Simulation summary

| crystal | symmetry | case | theory | remark | result | observed |
|---|---|---|---|---|---|---|
| Bi7Ta3O18 | P1 | holes | r²SCAN+SOC | The holes are so heavy that they may hop rather than move in bands, which the calculation assumes | thermopower at 900 K for a doping level of 1e+18 cm⁻³ 721 μV/K; thermopower at 900 K for a doping level of 1e+19 cm⁻³ 523 μV/K; thermopower at 900 K for a doping level of 1e+20 cm⁻³ 324 μV/K; thermopower at 900 K for a doping level of 1e+21 cm⁻³ 120 μV/K | - |
| SnZnLi2S4 | Pc | - | HSE06 | - | calculated electronic band gap 3.37 eV | band gap 2.87 eV (powder, diffuse reflectance) |